First-principles data

Task: estimate the HSE06 hybrid DFT result for KNaPaF6 (P-3).
Answer: magnitude of the largest Pa magnetic moment within atomic spheres 0.81 Bohr magnetons

Q: What does HSE06 hybrid DFT give for Fe₆O₅F₇ (C2, #5)?
A: The magnitude of the largest Fe magnetic moment within atomic spheres is 3.94 Bohr magnetons and the magnitude of the largest O magnetic moment within atomic spheres is 0.29 Bohr magnetons.

Q: What does HSE06 hybrid DFT give for magnesium vanadium oxide (MgV₂O₄) (Pbcm, #57)?
A: The magnitude of the largest V magnetic moment within atomic spheres is 1.48 Bohr magnetons.
In experiments on MgV2O4 (tetragonally distorted spinel, I-4m2), the ordered moment is 0.47 μB (for V, neutron diffraction).

Task: estimate the HSE06 hybrid DFT result for copper nickel cobalt sulfide (CuNi₂Co₃S₈) (R3m, #160).
Answer: magnitude of the largest Ni magnetic moment within atomic spheres 1.36 Bohr magnetons

Task: estimate the HSE06 hybrid DFT result for RbNaFeCl4 (P21).
Answer: magnitude of the largest Fe magnetic moment within atomic spheres 3.49 Bohr magnetons

Q: What does HSE06 hybrid DFT give for francium manganese fluoride (Fr₄Mn₃F₁₀) (I4/mmm, #139)?
A: The magnitude of the largest Mn magnetic moment within atomic spheres is 4.33 Bohr magnetons.

Task: estimate the HSE06 hybrid DFT result for Na2TiCl4 (Pbam).
Answer: magnitude of the largest Ti magnetic moment within atomic spheres 1.57 Bohr magnetons

Q: What does HSE06 hybrid DFT give for cesium iridium oxide (Cs₄IrO₆) (R-3c, #167)?
A: The magnitude of the largest Ir magnetic moment within atomic spheres is 0.40 Bohr magnetons and the magnitude of the largest O magnetic moment within atomic spheres is 0.29 Bohr magnetons.